At the PET-MAD-S 1.6 (machine-learned potential) level, 4H-ZnS (+2% uniaxial deformation along [11-20]) shows a volume of 20 Å³ per atom. In experiments on unstrained ZnS (4-layer polytype, P63mc), the volume is 19.81 Å³/atom (diffraction). According to PET-OMat-S (machine-learned potential), cubic GaNi2Mg [Fm-3m] has a volume of 13 Å³ per atom. At the r²SCAN level, PrZr6Sb7O24 [P1] shows a volume of 15 Å³ per atom. According to r2SCAN+rVV10, AlAsO3 [R-3] has a volume of 12 Å³ per atom. According to PBEsol, tetragonal GaAg2ZnBa [I4mm] has a volume of 22 Å³ per atom. According to r²SCAN, trigonal La3CO2 [P-3m1] has a volume of 19 Å³ per atom. According to r2SCAN+rVV10, cubic Sn4Na3Cl12 [Im-3] has a volume of 29 Å³ per atom. According to r2SCAN+rVV10, monoclinic InTl2Se3 [C2/c] has a volume of 27 Å³ per atom. According to r²SCAN, tetragonal Sn2CaSb [P4/mmm] (-4.5% isotropic strain within the (001) plane) has a volume of 27 Å³ per atom. At the r²SCAN level, monoclinic K2HSCl [P2_1/m] shows a volume of 26 Å³ per atom. At the r2SCAN+rVV10 level, monoclinic Rh3MnSb4 [P2_1/c] shows a volume of 19 Å³ per atom. At the r2SCAN+rVV10 level, hexagonal NbSnTe2 [P-6m2] shows a volume of 28 Å³ per atom. At the r²SCAN level, MgAlB4 [Immm] shows a volume of 9 Å³ per atom. According to r²SCAN, monoclinic Zn5Ca2Ge [P2_1/m] has a volume of 19 Å³ per atom. According to B3LYP, ilmenite TiMgO3 has a volume of 10 Å³ per atom. Experiment gives it a volume of 10.25 Å³/atom (diffraction). According to PET-OMat-S (machine-learned potential), orthorhombic PbSr3O4 [Amm2] (+1.5% isotropic strain within the (100) plane) has a volume of 18 Å³ per atom. At the r²SCAN level, triclinic Fe7Gd8O24 [P-1] shows a volume of 12 Å³ per atom. At the r²SCAN level, triclinic Y3Sr2Ba4Sb3O18 [P1] shows a volume of 15 Å³ per atom. At the vdW-DF2 level, orthorhombic PdP2S6 [Pmna] shows a volume of 24 Å³ per atom. According to PBEsol, TaV2C3 [P-6m2] has a volume of 10 Å³ per atom. At the r²SCAN level, PaPd6Pb [P4/mmm] shows a volume of 17 Å³ per atom. According to r2SCAN+rVV10, monoclinic Ca5BaTe6 [C2/m] has a volume of 34 Å³ per atom. According to PBEsol, orthorhombic SnW3V2 [Cmmm] has a volume of 15 Å³ per atom. According to r²SCAN, trigonal ordered PtSb0.5As0.5 [P3m1] has a volume of 21 Å³ per atom. According to r2SCAN+U, trigonal CoCeKF6 [P-31c] has a volume of 18 Å³ per atom. According to LDA, orthorhombic MoO3 [Pnna] has a volume of 13 Å³ per atom. When MoO3 (Pnma) is measured, the volume is 12.69 Å³/atom (diffraction). At the PET-OMAD-S (machine-learned potential) level, trigonal NbZrCAs [P-3m1] shows a volume of 15 Å³ per atom. At the HSE06 level, triclinic CdAgCuGeSTe3 [P1] shows a volume of 28 Å³ per atom. At the r²SCAN level, rhombohedral In3MgSr4 [R-3m] shows a volume of 34 Å³ per atom. At the r2SCAN+rVV10 level, monoclinic Cs2UO14N4 [P2_1/c] shows a volume of 15 Å³ per atom. According to r2SCAN+rVV10, rhombohedral NbHf3Se8 [R-3m] has a volume of 25 Å³ per atom. At the r²SCAN level, tetragonal Al3Mn [P4_2/mnm] shows a volume of 16 Å³ per atom.